DFT results

1. Ni3O12Sb2Sr2 (C2/m): DFT-r2SCAN crystallographic density Dx 5.22 g cm⁻³, energy above the lowest-energy combination of other phases 22 meV per atom, energy of cohesion 4.74 eV/atom
2. zinc-blende ZnS, temperature: 300, bands: hse06, carriers: holes, doping: 19: AMSET (r2SCAN's bands fitted to HSE06's, with spin-orbit coupling) polar optical phonon (POP) fraction of intrinsic hole scattering at 300 K 82 %, polar optical phonon scattering rate of holes in the pure crystal at 300 K 60.8 per ps, p-type Seebeck coefficient S (10¹⁹ cm⁻³, 300 K, AMSET) 359 μV/K
3. LiSrN (P42/mmc): r2SCAN+rVV10 enthalpy of formation -0.6 eV/atom
4. ZnBe2F6 (C2): DFT-r2SCAN ε(0) 4
5. GdLuAl4 (F-43m): DFT-r2SCAN K0 86 GPa
6. O7Si2Tl6 (R-3): DFT-HSE06 calculated direct gap Eg^dir 3.17 eV
7. CuPb2Sc3Zr3 (P-62m): DFT-PBE enthalpy of formation -0.2 eV/atom
8. TiS (P-6m2): DFT-r2SCAN crystallographic density Dx 4.47 g cm⁻³, energy above the lowest-energy combination of other phases -124 meV per atom, energy of cohesion 5.47 eV/atom, density of states at the Fermi energy 0.15 per eV per atom [lab value: TiS (hexagonal, P63/mmc): density 4.46 g/cm³ (theoretical density)]
9. CaAgAs (P-62m): DFT-r2SCAN volume 21 Å^3/atom [lab value: volume 21.32 Å³/atom (diffraction)]
10. CGeMn3 (Pm-3m): DFT-r2SCAN root mean square Fermi velocity 2.40 10⁵ m/s
11. Hf2SnS3Se3 (Cm): PBE+D3(BJ) enthalpy of formation -1.1 eV/atom
12. PdTe2 (palladium ditelluride) (P-3m1), +2.4% biaxial strain in (0001), no Poisson relaxation: DFT-PBEsol softest optical mode frequency at q = 0 (negative if unstable) 74.50 cm⁻¹, 300 K lattice-scattering resistivity in the basal plane 20.24 uOhm cm, c-axis resistivity due to electron-phonon scattering at 300 K 25.40 uOhm cm, λep 0.510, average distance an electron travels between collisions at 300 K 7.138 nm [lab value: unstrained PdTe2 (CdI2 type, P-3m1): resistivity 60 μΩ cm (ceramic, 300 K, electrical resistivity); unstrained PdTe2 (P-3m1): electron–phonon coupling constant 0.572 (by McMillan's formula, McMillan equation); unstrained PdTe2 (hexagonal layered P-3m1): resistivity 24 μΩ cm (single crystal, in the basal plane, 300 K, four-probe electrical resistivity)]
13. MgMnMoO4 (Imm2): DFT-r2SCAN enthalpy of formation -2.3 eV/atom
14. C2CaNNa (Pm): DFT-r2SCAN magnetization M 0.0 μ_B/atom
15. LaN3Pa (C2/m): DFT-HSE06 calculated direct gap Eg^dir 0.91 eV
16. C2MgNa2O6 (R-3): DFT-HSE06 calculated band gap 6.6 eV